Computed values

r²SCAN+rVV10 predicts that amorphous Sb36Te42Se22 (remark: a learned potential made the glass) has a ⟨Z*⟩ of Sb of 3.63 e, a ⟨Z*⟩ of Se of -2.58 e and a ⟨Z*⟩ of Te of -1.76 e. GGA-PBEsol gives CGe₃Si₂ (Imm2) a volumetric mass density of 4.456 g/cc, an average distance from each atom to its closest neighbor of 2.135 Å, an a-axis lattice constant of 3.668 Å, a unit cell dimension b of 11.11 Å, a unit-cell parameter c of 5.234 Å and an average nearest-neighbor distance at the 4-coordinate Si site of 2.376 Å. LDA predicts that yttrium platinum palladium boride (Y₂Pt₂Pd₄B) (I4/mmm) (remark: doubtful: it includes the strain energy of another functional's geometry) has an enthalpy of formation of -0.92 eV/atom. HSE gives C₃Ge₄Pb (P3m1) a DOS within ~0.2 eV of EF of 0.093 states/eV per atom. r²SCAN predicts that calcium silver germanide (Ca₃Ag₄Ge₄) (Immm) has a reflectivity for light of wavelength 450 nm of 44 %, a reflectivity for light of wavelength 550 nm of 33 %, a reflectivity for light of wavelength 633 nm of 32 % and a reflectivity for light of wavelength 650 nm of 33 %. r²SCAN+rVV10 gives As₅O₅Sc₉ (P4/n) a bulk modulus B of 115 GPa. GGA-PBEsol gives ordered Sr₀.₅Ca₀.₅HgSn (P3m1) a softest optical mode frequency at q = 0 (negative if unstable) of 55.30 1/cm. GGA-PBEsol predicts that antiperovskite Mn3PtN (Pm-3m) (remark: not the ground state) has a mean atomic volume of 11.2 Å³ per atom. Experiment gives it a volume of 12.53 Å³/atom (diffraction). r²SCAN predicts that the Sc-Zr-Ru compound ScZr₅Ru₆ (Cmmm) has a Drude plasma energy ħΩ_p of 4.74 eV, a root-mean-square Fermi velocity of 7.73 ×10⁵ m/s, a ρ·λ of 17.5 ×10⁻¹⁶ Ω m², a ħω_p,min of 4.71 eV, a ħω_p (max) of 4.78 eV and a ρ × λ (best axis) of 17.3 ×10⁻¹⁶ Ω m². r²SCAN predicts that Na2Au (I4/mcm) has a mean atomic volume of 24.9 Å³ per atom. Experimentally, Na2Au (I4/mcm) has a volume of 25.31 Å³/atom (diffraction). r²SCAN gives Ag4Au2In3 (P-1) a hyperbolic bandwidth of 0.00 eV and a mean imaginary dielectric constant ε₂ due to interband transitions at wavelengths of 800 to 2500 nm of 43. HSE predicts that vanadium rhodium germanide (VRhGe) (F4̄3m) (cell parameters taken from VCoGe) has a calculated E_gap of 1.19 eV. r²SCAN predicts that the Cr-Ni-Ga compound CrNi₁₄Ga (P4/mmm) has an average atomic basin volume of chromium from Bader analysis of 9.8 Å^3, an average atomic basin volume of nickel from Bader analysis of 10.9 Å^3 and an average atomic basin volume of gallium from Bader analysis of 10.9 Å^3. r²SCAN predicts that NaCu4Sb2 (R-3m) has a volumetric mass density of 6.55 g/cc. PET-OMat-S (machine-learned potential) predicts that the Nb-Rh-Ga compound NbRh₃Ga₂ (P4/mmm) (cell parameters taken from VRh₃Ga₂) (remark: without LO-TO splitting) has an ω_max(Γ) of 255 1/cm. GGA-PBEsol gives magnesium zinc telluride (MgZn₂Te₃) (Imm2) a softest optical mode frequency at q = 0 (negative if unstable) of 48.75 1/cm, a mean phonon thermal conductivity κph at a temperature of 300 K of 11.64 W/m·K and a lattice thermal conductivity (κxx + κyy + κzz)/3 at 300 K with one isotope per element of 12.01 W/m·K.